{"formula": "TlI (CsCl type, Pm-3m, 2 atoms per cell)", "source": "measured", "unit cell volume": "74.41 Å³, or 37.20 Å³ per atom"}
{"formula": "C3H5O7N7 (Pc, Z = 2, 170 K, diffraction)", "source": "measured", "unit cell volume": "438.7 Å³, or 9.97 Å³ per atom"}